The first ionization potential of the hydrogen (H) atom is 13.60 eV.

The first ionization potential of helium (He) is 24.59 eV.

The first ionization potential of lithium (Li) is 5.39 eV.

Beryllium (Be) has a first ionization potential of 9.32 eV.

The measured first ionization potential of boron (B) is 8.30 eV.

Carbon (C) has a first ionization potential of 11.26 eV.